Q: What does G0W0+BSE give for SO2 (Aea2) (+2% uniaxial strain along [010], other dimensions held)?
A: The EB of the lowest-lying direct exciton is 4.203 eV, the lowest dipole-allowed exciton energy is 3.511 eV and the index of refraction at 589 nm (excitons included) is 1.503.
As measured, SO2 (Aea2) has a refractive index of 1.48 (film, at 670 nm, 85 K, two-angle laser interferometry).

Q: What does HSE06+BSE give for PbC2O4 (No. 15) (under biaxial strain of +1.6% in the (010) plane, other dimensions fixed)?
A: The EB of the lowest-lying direct exciton is 1.659 eV and the index of refraction at 589 nm (excitons included) is 2.058.